Calculated properties

When rhombohedral cadmium cyanamide (CdCN2) (R-3m, no. 166) is calculated with BLYP (remark: doubtful), the harmonic average of the effective mass of holes over crystal directions is 0.775 m₀.
We ran PBE0@PBE on a sheet of Bi3SbSe2Te4 (biaxially strained in plane by +1.5%) and found that its calculated Eg is 1.9 eV.
We ran PET-OMAD-S (machine-learned potential) on NaCl-type scandium phosphide and found that its Hill shear modulus is 58.77 GPa, its Hill Young's modulus EH is 147.6 GPa, its stiffness matrix element C11 is 240.7 GPa, its stiffness matrix element C12 is 30.80 GPa, its stiffness matrix element C44 is 39.03 GPa and its maximum phonon frequency at Γ (simulation cell) is 330.4 1/cm.
We ran r2SCAN+rVV10 on a (10-10)-oriented surface of rhombohedral indium fluoride (InF3) (R-3c, no. 167) and found that its semilocal ionisation potential IP = E_vac − EV is 10.84 eV and its CBM depth below vacuum (semi-local functional) is 5.71 eV.
We ran r2SCAN meta-GGA on LaMnZn (P4/nmm) and found that its mass per unit volume is 6.11 g/cm3, its cohesive energy is 3.03 eV atom⁻¹ and its density of states at the Fermi level is 0.494 per eV per atom.
Experimentally, Cs3AlF6 (Fm-3m) has a volume of 20.26 Å³/atom (diffraction). When cubic Cs3AlF6 (Fm-3m) is calculated with r2SCAN meta-GGA, the cell volume per atom is 20 Å³ per atom.
When Ba2ZnN2 (I4/mmm) is calculated with r2SCAN meta-GGA, the mass per unit volume is 5.43 g/cm3, the formation energy ΔEcp relative to the most competing phases is -71 meV/atom and the cohesive energy is 3.64 eV atom⁻¹.
When SrZn2Si2 (I4/mmm) is calculated with r2SCAN meta-GGA, the mass per unit volume is 4.80 g/cm3, the cohesive energy is 3.18 eV atom⁻¹ and the density of states at the Fermi level is 0.155 per eV per atom.